DFT results

Calculations on Pb2SeTe in R3m with HSE06 yield an average volume per atom of 33.4 Å3/atom.
Calculations on Au3Si (gold silicide) in Pm-3m with OFR2 yield an average volume per atom of 16.8 Å3/atom.
With PBEsol, we obtain for SSb4Se5 in C2/m (under biaxial strain of -2.4% in the (001) plane) an average volume per atom of 26.7 Å3/atom.
Calculations on CaPt3B (calcium platinum boride) in P-6m2 with PBEsol yield an average volume per atom of 15.2 Å3/atom.
With PBEsol, we obtain for CdMg2S2Se4Zn3 in P1 an average volume per atom of 23.3 Å3/atom.
Calculations on C8H12BrNO3 in P1 with r2SCAN+rVV10 yield an average volume per atom of 9.3 Å3/atom.
Calculations on Al3BN2Sb2 in P3m1 with HSE06 yield an average volume per atom of 16.3 Å3/atom.
Calculations on Ta2MoLi in P4/mmm with SG4 yield an average volume per atom of 15.8 Å3/atom.
Calculations on Sr2SnGe2 (strontium tin germanide) in P2/m with LDA yield an average volume per atom of 26.3 Å3/atom.
With r2SCAN, we obtain for intermetallic Cr2MoAu12 in I4/m an average volume per atom of 17.2 Å3/atom.
With r2SCAN, we obtain for CaO7P2Pd in Imma an average volume per atom of 12.6 Å3/atom.
Calculations on PbZn4Se2Te3 in R3m with PBEsol yield an average volume per atom of 28.6 Å3/atom.
Calculations on C15H11MnN12 in P-1 with r2SCAN+rVV10 yield an average volume per atom of 10.5 Å3/atom.
Calculations on Zr2TiAs4 (zirconium titanium arsenide) in R-3m (spin polarization neglected) with r2SCAN+rVV10 yield an average volume per atom of 20.9 Å3/atom.
Calculations on KHgAuS2 (potassium mercury gold sulfide) in P2/c with r2SCAN+rVV10 yield an average volume per atom of 25.7 Å3/atom.
With PBEsol, we obtain for intermetallic MgYAuGa in F-43m (+2% uniaxial strain parallel to [110]) an average volume per atom of 20.0 Å3/atom.
Calculations on PuNbO4 (plutonium niobium oxide) in C2/c with r2SCAN yield an average volume per atom of 13.1 Å3/atom.
Calculations on CrS in C2/c with rVV10 yield an average volume per atom of 15.7 Å3/atom. Experiment gives CrS (P63/mmc) a volume of 14.81 Å³/atom (diffraction).
Calculations on Sc4Pd3Ga in R-3m with r2SCAN yield an average volume per atom of 18.1 Å3/atom.
Calculations on intermetallic TmCu4Al8 in I4/mmm with r2SCAN yield an average volume per atom of 14.8 Å3/atom.
Calculations on CaCu4Tl in F-43m with mBEEF yield an average volume per atom of 15.9 Å3/atom.
With r2SCAN, we obtain for intermetallic V5W4Pd in P4/mmm an average volume per atom of 14.5 Å3/atom.
With optB88-vdW, we obtain for CTe2 in Cmce an average volume per atom of 34.6 Å3/atom.
With LDA, we obtain for Ir in R-3m an average volume per atom of 14.0 Å3/atom. When Ir (Fm-3m) is measured, the volume is 14.15 Å³/atom (diffraction).
Calculations on Ag2O7Se2 in P-1 with r2SCAN yield an average volume per atom of 14.3 Å3/atom.
With r2SCAN, we obtain for Tb2Co3Ge5 (terbium cobalt germanide) in Ibam an average volume per atom of 16.1 Å3/atom.
Calculations on FeGePdS4Sn in P-1 with r2SCAN+rVV10 yield an average volume per atom of 20.2 Å3/atom.
Calculations on D019 Mg3Y with HSE06 yield an average volume per atom of 25.2 Å3/atom.
Calculations on Ag2MoO5 (silver molybdenum oxide) in C2/c with r2SCAN yield an average volume per atom of 15.3 Å3/atom.
Calculations on GeBiSe3 in R-3 with r2SCAN+D3(BJ) yield an average volume per atom of 27.8 Å3/atom.
Calculations on two-layer pseudowollastonite (CaO3Si) in C2/c with r2SCAN yield an average volume per atom of 13.2 Å3/atom. Measurements on it find a volume of 13.27 Å³/atom (diffraction).
Calculations on AlB2 (aluminum boride) in P6/mmm (+2% uniaxial strain parallel to [11-20]) with HSE12s yield an average volume per atom of 8.6 Å3/atom.